* GaGeLa [P3m1, no. 156]: r²SCAN mean atoms-in-molecules (AIM) basin volume for La 23.7 Å^3, mean atoms-in-molecules (AIM) basin volume for Ga 21.3 Å^3, mean atoms-in-molecules (AIM) basin volume for Ge 26.1 Å^3
* C$_{12}$H$_4$I$_4$O$_2$S$_4$ [P$\bar{1}$, no. 2], ε$_{biax}$ = +1% in the (100) plane: rVV10 strain energy per atom 0.308 meV/atom, direction-averaged in-plane stress σ$_{ip}$ (positive for tension) 0.291 GPa
* FeNiO$_6$Y$_2$ [P2$_1$/c, no. 14]: r2SCAN+U saturation magnetic polarisation J$_s$ 0.64 T, spin polarization at the Fermi level 100 %
* FeMn$_3$Nd$_2$Si$_4$ [P$\bar{4}$m2, no. 115]: r²SCAN (remark: 4f moments left out) largest atomic magnetic moment 3.49 μ_B, saturation magnetic polarisation J$_s$ 0.20 T, abs((N_↑ − N_↓)/(N_↑ + N_↓)) at E$_F$ 8 %, ferromagnetic stabilization energy relative to the lowest competing magnetic order -78 meV per magnetic atom
* IrLiNa$_2$O$_4$ [P2/m, no. 10]: r2SCAN shifted to the HSE06 gap n(0) 2.21, ε$_∞$ 4.88, n(589 nm) 2.42, long-wavelength Δn 0.552, birefringence at a wavelength of 589 nm 0.787, photon energy at which the direct absorption coefficient reaches 1 μm⁻¹ 2.46 eV
* B$_4$MgV [P6/mmm, no. 191]: r²SCAN bare conduction-electron plasma energy E$_p$ 3.95 eV, lowest plasmon energy ħω_pl 7.40 eV, solar energy absorption of an opaque layer 50 %, visible transmittance T$_{vis}$ at a film thickness of 10 nm 37 %, average imaginary part of the interband relative permittivity (800–2500 nm) 21
* In2Se3 [I41md]: HSE calculated E$_g$ 2.27 eV; vs experimental value: In2Se3 (alpha (3R), rhombohedral layered, R3m): band gap 1.25 eV (300 K, scanning tunnelling spectroscopy)
* C$_4$H$_{14}$O$_8$P$_2$Zn [C2/c, no. 15]: r2SCAN with spin–orbit coupling valence-band spin-splitting energy 0.00 meV, linear spin-splitting coefficient for holes 0.00 eV Å, conduction band spin-splitting energy 0.00 meV, linear spin-splitting coefficient of the conduction band 0.00 eV Å
* FMnO [C2/m, no. 12]: r2SCAN+U formation enthalpy -2.38 eV per atom
* CaN$_6$Sc$_3$Zr$_2$ [C2/m, no. 12]: r²SCAN per-atom electron population of the occupied Sc(3d) states 1.4, normalized first moment of the occupied Sc 3d projected density of states about E$_F$ -3.68 eV, per-atom electron population of the occupied Zr(4d) states 2.2, normalized first moment of the occupied Zr 4d projected density of states about E$_F$ -4.27 eV, per-atom electron population of the occupied N(2p) states 4.3, normalized first moment of the occupied N 2p projected density of states about E$_F$ -3.83 eV
* La$_3$O$_7$Sb [P$\bar{1}$, no. 2]: r²SCAN electron effective mass at 4° from the c axis 0.71 m_0, m$_e$* (4° from [100]) 0.97 m_0, m$_e$* at 5° from the (010) plane normal 2.5 m_0
* AlGePSr$_2$ [P2$_1$/m, no. 11], Mg$_{Al}$ center: HSE (−/0) level relative to the valence band maximum 0.00 eV, (−/0) level's depth below the conduction band minimum 0.68 eV
* ordered Hf$_{0.6}$Zr$_{0.4}$S$_{1.2}$Se$_{0.8}$ [P3m1, no. 156], V$_{Hf}^{×}$ center (next to 6 Se), cell size N$_{atoms}$ = 45: SCAN+rVV10 (remark: doubtful: the moment doesn't fit the electron count, so bands are partly filled on this k-mesh) calculated E$_{LUMO}$ − E$_{HOMO}$ 0.000 eV
* AlInAs$_2$(100) [P$\bar{4}$m2] [zincblende (110)] with a La$_2$BiO$_2$(101) [I4/mmm] overlayer: r2SCAN+rVV10 with HSE06 band edges (remark: this method failed a lab check: a barrier's change between two metals on one substrate) electron Schottky barrier 0.257 eV, hole Schottky barrier 1.14 eV
* PbB2S4 [P21/c]: r²SCAN per-atom electron population of the occupied Pb(6s) states 2.0, band center ε_6s − E$_{VBM}$ of occupied Pb states -7.10 eV, per-atom electron population of the occupied Pb(6p) states 1.4, per-atom electron population of the occupied B(2p) states 2.3, per-atom electron population of the occupied S(3p) states 4.4, band center ε_3p − E$_{VBM}$ of occupied S states -2.95 eV
* AcMo$_2$O$_8$Pa [I$\bar{4}$, no. 82]: r2SCAN+U total magnetic moment per atom 0.33 μ_B/atom
* P$_2$SrZn [Pnma, no. 62]: r²SCAN unscreened plasma frequency 1.01 eV, root-mean-square Fermi velocity 3.53 ×10⁵ m/s, figure of merit ρ$_{0λ}$ 257 ×10⁻¹⁶ Ω m², minimum unscreened plasma frequency 0.27 eV, largest intraband plasma frequency 1.55 eV, best-axis ρλ 137 ×10⁻¹⁶ Ω m²
* Mg2Au3Zn2 [Cmmm]: r²SCAN real part of the dielectric constant at a wavelength of 633 nm -23, ε$_2$ at 633 nm 19
* AlRhSc [P$\bar{6}$2m, no. 189]: r²SCAN real part of the dielectric constant at a wavelength of 633 nm -1.8, ε$_2$ at 633 nm 17
* H$_2$SSeSr [P3m1, no. 156]: r2SCAN+D3(BJ) atomic volume 22.9 Å3/atom
* CaMgGa2Al2 [P-3m1]: r²SCAN orbital-resolved DOS at E$_F$ for Ca 3d (eV⁻¹ per Ca atom) 0.43, orbital-resolved DOS at E$_F$ for Ga 4s (eV⁻¹ per Ga atom) 0.063, orbital-resolved DOS at E$_F$ for Ga 4p (eV⁻¹ per Ga atom) 0.41, orbital-resolved DOS at E$_F$ for Al 3p (eV⁻¹ per Al atom) 0.26
* AgAs$_2$Zr$_6$ [P$\bar{6}$2m, no. 189]: r²SCAN small-sphere absorption in water over the 400–700 nm range 15 μm²/μm³, small-sphere absorption in water over the 700–1350 nm range 4.3 μm²/μm³
* BaGe$_3$Pd$_5$ [Cmcm, no. 63]: r²SCAN small-sphere absorption in water over the 400–700 nm range 21 μm²/μm³, small-sphere absorption in water over the 700–1350 nm range 5.4 μm²/μm³
* K$_2$Li$_2$P$_2$Sr [R$\bar{3}$m, no. 166]: PET-MAD-S 1.6 (machine-learned potential) atomic volume 31.7 Å3/atom
* ThReI [R-3m]: r2SCAN+rVV10 unscreened plasma frequency 2.21 eV, root-mean-square Fermi velocity 3.34 ×10⁵ m/s, figure of merit ρ$_{0λ}$ 37.7 ×10⁻¹⁶ Ω m², minimum unscreened plasma frequency 0.18 eV, largest intraband plasma frequency 2.71 eV, best-axis ρλ 25.2 ×10⁻¹⁶ Ω m²
* ordered Hf$_{0.5}$Zr$_{0.5}$O$_2$ [Pc, no. 7], (Ta$_{Hf}$ + H$_{i}$) complex, ordered alloy structure: r²SCAN (0/2+) level relative to the valence band maximum 2.97 eV, (−/0) level relative to the valence band maximum 4.02 eV, (2−/−) level relative to the valence band maximum 4.08 eV
* O$_9$Pt$_3$Sr$_2$ [I23, no. 197]: r²SCAN centroid of the Sr-projected phonon DOS 117 cm-1, centroid of the Pt-projected phonon DOS 200 cm-1, centroid of the O-projected phonon DOS 464 cm-1
* TaN-terminated Ta$_2$N(10$\bar{1}$1) with a Sn(100) overlayer: r2SCAN+rVV10 separation work 1.88 J m⁻², effective work of adhesion min(W$_{sep}$, 2γ_metal) 1.19 J m⁻², Young contact angle θ$_Y$ 0 deg, interface spacing 2.08 Å
* GeN$_2$Sr$_2$ [P4$_2$/mbc, no. 135]: r²SCAN orbital-resolved DOS at E$_F$ for Sr 4d (eV⁻¹ per Sr atom) 0.015, orbital-resolved DOS at E$_F$ for Ge 4s (eV⁻¹ per Ge atom) 0.010, orbital-resolved DOS at E$_F$ for Ge 4p (eV⁻¹ per Ge atom) 0.040, orbital-resolved DOS at E$_F$ for N 2p (eV⁻¹ per N atom) 0.034
* Ti2Ni2Pd2InAl [P-4m2]: r²SCAN electric field gradient (EFG) V$_{zz}$ at nickel nuclei 0.70 ×10²¹ V/m², (V$_{xx}$ − V$_{yy}$)/V$_{zz}$ at the Ni site 0.51, magnitude of C$_Q$(Ni) 2.75 MHz, max. NQR freq. (Ni) 1.43 MHz, electric field gradient (EFG) V$_{zz}$ at palladium nuclei 1.65 ×10²¹ V/m², (V$_{xx}$ − V$_{yy}$)/V$_{zz}$ at the Pd site 0.11
* Al$_2$S$_6$Zn$_3$ [Cm, no. 8]: r²SCAN total magnetic moment per atom 0.00 μ_B/atom
* KNaNbO$_5$Pr(0 0 1) [P4/nmm, no. 129], half a layer of K termination above O, from the bulk band edges: r²SCAN (remark: 4f levels left out) E$_{vac}$ − E$_{CBM}$ 0.60 eV